DFT results

DFT (PBEsol) gives NbRuNiAl (I-4m2) an elastic Debye temperature of 393.0 K.
revTPSS predicts that C15 ZrV2 has a lattice constant a of 7.291 Å. Experiment gives ZrV2 (Fd-3m) a = 7.439 Å (C15).
r2SCAN meta-GGA gives Na2Zn3(SeO3)4 (C2/c) a volume of 14.2 Å³/atom. As measured, it has a volume of 14.16 Å³/atom (293 K, diffraction).
r2SCAN meta-GGA predicts that Rb2CdZnP2 (P-6m2) has a volume of 28.3 Å³/atom.
r²SCAN+D3(BJ) predicts that a neutral Mo vacancy (next to 6 Se) in W2Mo2SSe7 (P3m1) (36-atom cell) (remark: doubtful: the moment doesn't fit the electron count, so bands are partly filled on this k-mesh) has a net spin moment of the cell of 0.750 μB and a largest spin moment on one atom of 0.133 μB.
r2SCAN meta-GGA gives Ga2NSb (Pmc21) (at 6 GPa) a volume of 17.6 Å³/atom.
r²SCAN shifted to the HSE06 gap predicts that PaPu2O8 (P1) has a refractive index at long wavelengths of 2.16, an electronic permittivity of 4.65, a refractive index at 589 nm of 2.26, a birefringence at long wavelengths of 0.046, a birefringence at 589 nm of 0.054 and an onset of direct absorption at 1 per μm of 2.51 eV.
r²SCAN+rVV10 predicts that Cs2SiOS2 (P-1) has a mean electron mass of 0.45 m_e.